Computed values

DFT (r2SCAN) gives K2SrCr2O8 (R-3m) an electron density of states mass of 8.0 m_e, an effective density of conduction states at 300 K of 5.7e+20 per cm³, a distance to the next conduction band of 0.10 eV, a hole mass of 3.1 m_e, a hole density of states mass of 4.5 m_e and an effective density of valence states at 300 K of 2.4e+20 per cm³. DFT (r2SCAN) predicts that recoil-free γ-ray resonance absorption by antimony-121 in LaSbO (C2/m) has an isomer shift against InSb (Sb) of -1.43 mm/s, a quadrupole coupling (Sb) of 15.89 mm/s, a field gradient Vzz (Sb) of -36.2 ×10²¹ V/m² and a field gradient's asymmetry (Sb) of 0.03. DFT (r2SCAN) gives GdPt2Si2 (P4/nmm) a rms displacement along one axis at 298 K (Gd) of 0.076 Å, a rms displacement along one axis at 298 K (Pt) of 0.081 Å and a rms displacement along one axis at 298 K (Si) of 0.079 Å. DFT (r2SCAN) predicts that TiNi6Zn5 (P2/m) has a plasma frequency of 3.67 eV, a rms Fermi velocity of 4.08 ×10⁵ m/s, a resistivity times mean free path of 16.5 ×10⁻¹⁶ Ω m², a lowest plasma frequency of 2.77 eV, a highest plasma frequency of 4.77 eV and a resistivity times mean free path along best axis of 10.4 ×10⁻¹⁶ Ω m². DFT (r2SCAN) predicts that a V_P⁰ center in LaNi2P2 (I4/mmm) (phosphorus chemical potential at its upper limit) has a defect formation energy of 2.52 eV. DFT (r2SCAN) predicts that CaIrO3-type MgGeO3 has an elastic constant (C44) of 51.2 GPa, an elastic constant (C55) of 45.4 GPa and an elastic constant (C66) of 28.4 GPa. DFT (r2SCAN) predicts that Co3Sn2Se2 (R-3m) has a unscreened plasma energy of free electrons of 1.70 eV, a least unscreened plasma energy over polarisations of 1.54 eV, a lowest plasmon of 18.64 eV, a sunlight absorbed by an opaque piece of 53 %, a daylight through a 10 nm film of 27 % and a width of hyperbolic range of 0.00 eV. DFT (r2SCAN) predicts that CaScZrPt2 (I-4m2) has a field gradient Vzz (Ca) of 1.79 ×10²¹ V/m², a field gradient's asymmetry (Ca) of 0.00, a quadrupole coupling size (Ca) of 1.77 MHz, a highest NQR line (Ca) of 0.379 MHz, a field gradient Vzz (Sc) of 3.23 ×10²¹ V/m² and a field gradient's asymmetry (Sc) of 0.00. DFT (r2SCAN) gives Na3Hg2IrO6 (C2/m) an energy of formation of -1.06 eV per atom. PET-OMat-S+D3(BJ) (machine-learned potential) gives Ga2AlP3 (Cm) an energy of formation of -0.46 eV per atom. vdW-DF3-opt2 predicts that Na4Bi2O (P2/m) has a volume of 22.9 Å³ per atom. DFT-PBEsol predicts that VMo2W3 (P4/mmm) (in the unit cell of VNb2W3) has a density of states within about 0.2 eV of the Fermi level of 0.492 states/eV per atom. DFT (r2SCAN) predicts that the (102) MgIn2SnAs4 surface (I-42m) (remark: on (102), N next to Sn, H to As) has a barrier to splitting adsorbed NH3 in r2SCAN of 1.37 eV, a barrier to splitting gaseous NH3 in r2SCAN of 0.15 eV, an energy of NH3's fragments side by side in r2SCAN of -0.34 eV and a transition-state energy for splitting NH3 in r2SCAN of 0.149 eV. RPA+ on HSE06's orbitals predicts that Cu interstitial migration in diamond-cubic C (neutral, unpaired electrons: 1) (remark: The program warned of lost_moment) has a migration barrier (in all three dimensions) of 0.13 eV. r2SCAN+U gives AgCoF4 (Cmmm) a largest spin moment within a sphere of 3.03 μB. DFT (r2SCAN) predicts that a Pd_Au center (site 1 of 2) in AuCuSn2 (P-1) (1/6 substitution) has a substitution energy of -0.74 eV. G0W0@r2SCAN predicts that sinoite (Si2ON2) has a computed band gap by G0W0 of 7.64 eV. PET-MAD-S 1.6 (machine-learned potential) predicts that GaB2P3 (Imm2) has a volume of 14.1 Å³ per atom. hybrid DFT (HSE06) predicts that CaAgSb (F-43m) has a computed smallest direct gap of 0.627 eV. DFT (r2SCAN) predicts that Hf5Ga3S (P63/mcm) has a states at Fermi level with spin-orbit coupling of 0.53 per eV per atom. DFT (r2SCAN) predicts that AlCrS3 (Pnma) has a hole mass (along b) of 0.97 m_e, a hole mass (along a) of 6.4 m_e and a hole mass (along c) of 30 m_e. PET-OMAD-S (machine-learned potential) gives Sr2CaSbBr2Cl (P4/mmm) a bulk modulus of 31 GPa. r2SCAN+rVV10 predicts that C12H20N14Ni (P-1) has an electron mass (at 11° from the normal to the ac plane) of 0.97 m_e, an electron mass (at 13° from a) of 2.4 m_e and an electron mass (at 23° from [101]) of 4.6 m_e. hybrid DFT (HSE06) predicts that Ba3SrAg4Se6 (Cm) ((100)-plane biaxial strain: -0.5%) has a computed smallest direct gap of 1.987 eV, an energy relative to the unstrained cell of 0.339 meV/atom and a mean in-plane stress, positive in tension of -0.398 GPa. r2SCAN+rVV10 gives TeCl4 (C2/c) an energy of formation of -0.80 eV per atom. Experimentally, it has a formation enthalpy of -326.4 kJ/mol (298 K). DFT (r2SCAN) gives Sn2HfSiO8 (Cmm2) a computed band gap of 2.79 eV. r2SCAN+D3(BJ) gives C6H16Al2Cl4N2 (P-1) (-0.5% strain applied along the [010] axis) a volume of 11.2 Å³ per atom. r2SCAN+U predicts that Ni2Si(P2O7)2 (C2/c) has a volume of 11.8 Å³ per atom. Measurements on it find a volume of 11.64 Å³/atom (295 K, diffraction). r2SCAN+rVV10 predicts that RuI2Cl (Amm2) has a mean Bader charge (Ru) of 0.67 e, a mean Bader charge (I) of -0.12 e and a mean Bader charge (Cl) of -0.44 e. DFT (r2SCAN) gives CeHf7O16 (P1) (remark: signs depend on the cell's orientation) a piezoelectric stress coefficient (e11) of -0.14 C/m², a piezoelectric stress coefficient (e12) of -1.56 C/m², a piezoelectric stress coefficient (e13) of -0.92 C/m², a piezoelectric stress coefficient (e14) of 0.03 C/m², a piezoelectric stress coefficient (e15) of 0.28 C/m² and a piezoelectric stress coefficient (e16) of -0.07 C/m². r2SCAN+rVV10 predicts that BaPdBi (P-6m2) has an electrons per atom (filled shells, Ba 5p) of 6.0, a band centre from the Fermi level (filled shells, Ba 5p) of -13.42 eV, an electrons per atom (filled shells, Pd 4d) of 9.5, a band centre from the Fermi level (filled shells, Pd 4d) of -2.42 eV, an electrons per atom (filled shells, Bi 6s) of 1.8 and a band centre from the Fermi level (filled shells, Bi 6s) of -10.51 eV. DFT (r2SCAN) gives LuCrOS2 (C2/m) an effective density of valence states at 300 K of 9e+18 per cm³, a distance to the next valence band of its spin of 0.61 eV and a distance to the valence top of the other spin of 0.04 eV.